Calculated properties

r²SCAN predicts that black dioptase (CuSiO3) in R-3 has a single-crystal elastic constant C15 of 5.8 GPa.
r2SCAN+rVV10 shifted to the HSE06 gap predicts that K5LiBi2 in P63/mmc has a n(E ⊥ c) at 589 nm of 3.11 and a n_c(589 nm) of 4.18.
r²SCAN gives In3Ca4Ge4 in C2/m, monoclinic an ε_2 at 0.5 eV excluding the intraband (Drude) term of 25, an ε_2 at 0.75 eV excluding the intraband (Drude) term of 27, an ε_2 at 1 eV excluding the intraband (Drude) term of 28, an ε_2 at 1.25 eV excluding the intraband (Drude) term of 26, an ε_2 at 1.5 eV excluding the intraband (Drude) term of 24 and an ε_2 at 2 eV excluding the intraband (Drude) term of 23.
r²SCAN predicts that BaSeO4 in I41/a, tetragonal (absolute temperature 300 K) has a median mean free path Λ of thermal energy carriers of 6.4 nm, a median phonon group velocity (heat-carrying modes) of 2.1 km s⁻¹ and a median heat-carrier lifetime of 2.9 ps.
r²SCAN predicts that amorphous Ti61Ta28Nb6Ba5 oxide (remark: a learned potential made the glass) has an ε_s of 24.342.
r²SCAN gives Y2ReFe3 in P63/mmc a shear modulus G of 24 GPa and a modulus of elasticity in tension of 68 GPa.
r²SCAN predicts that Pd4Ag3SrO12 in Im-3, cubic has a nearest-neighbour Ag–O distance of 2.04 Å, a nearest-neighbour Pd–O distance of 2.04 Å and a nearest-neighbour Sr–O distance of 2.70 Å.
HSE06 gives a neutral W-on-Pt antisite in WCoPt in Imm2 (27-atom cell) a DOS within ~0.4 eV of E_F of 0.518 states/eV per atom.
DD-RSH-CAM predicts that an Al_Hf center in Hf3O3N2 in Cm, monoclinic (Wyckoff site 2a, x = 0, y = 0, z = 0) (remark: further charges may be stable) has an acceptor ionization energy (0/1-) of 0.92 eV and an E_c − ε(0/1-) of 4.30 eV.
r2SCAN with HSE06 band edges gives a Li_Sr center in Ga4Sr3O9 in P-1, triclinic (Wyckoff position 2i (0.06, 0.05, 0.19), at the chemical potential limit that most favours the defect) a defect formation energy with E_F halfway between the VBM and CBM of 1.87 eV.
r2SCAN+D3(BJ) gives C5H3I2N in Fmm2, orthorhombic an a of 6.726 Å, a b lattice parameter of 17.11 Å, a cell length c of 6.164 Å, a crystal density of 3.099 g/cm^3 and an average nearest-neighbor distance of 1.335 Å. Experiment gives it a = 6.804, b = 17.011, c = 6.196 Å (148 K, diffraction, on the paper's own axes).
r²SCAN predicts that Eu2Mg3H10 in C2/m has a mean Bader charge on europium atoms of 1.47 e, a mean Bader charge on magnesium atoms of 1.66 e and a mean Bader charge on hydrogen atoms of -0.79 e.
HSEsol gives nine-layer rhombohedral RuBaO3 (remark: without LO-TO splitting) a top zone-centre optical mode of 731 cm⁻¹. In experiments on it, the highest zone-centre phonon is 625 cm⁻¹ (9-layer polytype, single crystal, 300 K, Raman scattering).
HSE06 gives SnHf2 in Cmmm, orthorhombic ((100) biaxial strain, ε_∥ = +2%, ε_⊥ = 0) a lowest zone-center optical phonon frequency (negative if imaginary) of 78.06 cm⁻¹.
r2SCAN+rVV10 predicts that C9H8CuN4O3 in P-1, triclinic has a m*_h,a of 4.4 m_e.
r²SCAN gives WMnN2 in Pbcm, orthorhombic a hull distance of 0.0 meV atom⁻¹, a cohesive energy (E_coh) of 5.82 eV/atom, a crystal density of 10.91 g/cm^3 and a SOC-corrected formation energy of -0.610 eV/atom.
ensemble Monte Carlo (on r2SCAN's valleys corrected by HSE06) gives wurtzite-stannite ZnCu2SiS4 an electron drift velocity at 100 kV/cm of 1.27 10⁷ cm/s.
r2SCANh gives YCoHfN3 in R3m a maximum local magnetic moment of 2.31 Bohr magnetons, a spontaneous magnetization of 0.00 T and a min(E_non-FM) − E_FM of -62 meV per magnetic atom.
r²SCAN predicts that FrAgN2O6 in C2/m, monoclinic has a per-atom electron population of the occupied Ag(4d) states of 9.9, an occupied Ag 4d band center relative to the valence band maximum of -1.22 eV, a per-atom electron population of the occupied N(2p) states of 1.8, an occupied N 2p band center relative to the valence band maximum of -8.25 eV, a per-atom electron population of the occupied O(2p) states of 4.5 and an occupied O 2p band center relative to the valence band maximum of -3.74 eV.
r²SCAN gives HfCo12B6 in R-3m a heat of formation of -0.2 eV/atom.
r2SCAN+rVV10 gives non-crystalline 52.7B2O3·47.3CaO (remark: a learned potential made the glass) a volumetric mass density of 2.57 g/cm^3.
r2SCAN+U predicts that cubic SrVO3 in Pm-3m has a scattering efficiency of the strongest Raman-active phonon of 0 ×10⁻⁹ per cm per sr and a Raman scattering efficiency integrated over the whole spectrum of 0 ×10⁻⁹ per cm per sr.
r²SCAN gives NiHoC2 in Amm2, orthorhombic (remark: without LO-TO splitting) a top zone-centre optical mode of 1362 cm⁻¹.
MS2 gives rhombohedral perovskite AlLaO3 a heat of formation of -3.4 eV/atom. When it is measured, the formation enthalpy is -3588 kJ/mol for La2Al2O6 (298 K).